2H-SiC (P63mc), +3% biaxial strain in the (10-10) plane by GFN1-xTB (tight binding) -> V/N 12 Å³/atom [experimental value: unstrained SiC (P63mc): volume = 10.34 Å³/atom (diffraction)]
ZnAsP (Pna2₁, no. 33) by r2SCANh -> V/N 22 Å³/atom
Sc₂AlN₃ (I4/mmm, no. 139), +4.5% strain applied along the [001] axis by PET-OMAD-S (machine-learned potential) -> V/N 11 Å³/atom
TlBrF₂ (C2/m, no. 12) by optB86b-vdW -> V/N 22 Å³/atom
MnRuOCl₄ (C2/m, no. 12) by r2SCAN+U -> V/N 20 Å³/atom
Ra₂Sc₂O₅ (I4/mmm, no. 139), spin-unpolarized by DFT (r2SCAN) -> V/N 17 Å³/atom
GdPt₂HgIn₆ (I4/mmm, no. 139) by DFT (r2SCAN) -> V/N 23 Å³/atom
PdCuBe (P4/mmm, no. 123) by DFT (r2SCAN) -> V/N 11 Å³/atom
B1 NaCl, P = 6 GPa by DFT (PBEsol) -> V/N 19 Å³/atom [experimental value: NaCl (Fm-3m) at ambient pressure: volume = 22.19 Å³/atom (diffraction)]
Na2AlGe (P4/nmm) by DFT (r2SCAN) -> V/N 25 Å³/atom
wurtzite GaN, +1.5% (0001) biaxial strain by Stillinger-Weber (force field) -> V/N 12 Å³/atom [experimental value: unstrained GaN (P63mc): volume = 11.52 Å³/atom (diffraction)]
RbAlMo₂O₈ (P3̄m1, no. 164) by DFT (r2SCAN) -> V/N 17 Å³/atom
TlRhF₆ (R3̄, no. 148) by DFT (r2SCAN) -> V/N 14 Å³/atom
perovskite NaSbO₃ by DFT (r2SCAN) -> V/N 11 Å³/atom [experimental value: volume = 11.21 Å³/atom (diffraction)]
Th₂Bi (I4/mcm, no. 140) by DFT (r2SCAN) -> V/N 32 Å³/atom
LiGaF₄ (Cmmm, no. 65), spin-unpolarized by DFT (r2SCAN) -> V/N 10 Å³/atom
Al₂Pt (I4/mmm, no. 139) by DFT (r2SCAN) -> V/N 15 Å³/atom [experimental value: Al2Pt (Fm-3m): volume = 17.20 Å³/atom (diffraction)]
chalcopyrite MgSiAs2 (I-42d) by hybrid DFT (HSE06) -> V/N 23 Å³/atom
Mg2AuAl3 (Cmcm) by DFT (r2SCAN) -> V/N 18 Å³/atom
NaCrVO₄ (Pnma, no. 62) by PBE+U -> V/N 11 Å³/atom
Ti₂WAl₅ (P4/mmm, no. 123) by PET-OMAD-S (machine-learned potential) -> V/N 15 Å³/atom
ordered MgTe₀.₅Se₀.₅ (Cmmm, no. 65) by HSE06+D3 -> V/N 30 Å³/atom
Ba₂TiS₄ (Pnma, no. 62) by r2SCAN+rVV10 -> V/N 27 Å³/atom [experimental value: volume = 27.27 Å³/atom (diffraction)]
TiPd2 (I4/mmm) by EAM (force field) (remark: doubtful: it relaxed to a cell whose proportions differ from the given one's by over 8%) -> V/N 16 Å³/atom
Sc(IO3)3 (R-3) by r2SCAN+rVV10 -> V/N 15 Å³/atom [experimental value: volume = 14.67 Å³/atom (diffraction)]
K₄SrSe₂F₂ (P4/mmm, no. 123) by PBE+D3(BJ) -> V/N 36 Å³/atom
Na₂Li₄MgBeAl₂S₈ (P1, no. 1), spin-unpolarized by r2SCANh -> V/N 20 Å³/atom
NaLi2MgF5 (Cmcm) by DFT (r2SCAN) -> V/N 10 Å³/atom
Ag₂HgTeI₂ (Imm2, no. 44), spin-unpolarized by HSE06+D3 -> V/N 34 Å³/atom
Li₂V₅Os (P4̄m2, no. 115) by DFT (r2SCAN) -> V/N 13 Å³/atom
ordered Ga₀.₅Al₀.₅N (P4/mmm, no. 123) by DFT (PBEsol) -> V/N 9 Å³/atom
La₅Re₂O₁₂ (C2/m, no. 12) by DFT (r2SCAN) -> V/N 15 Å³/atom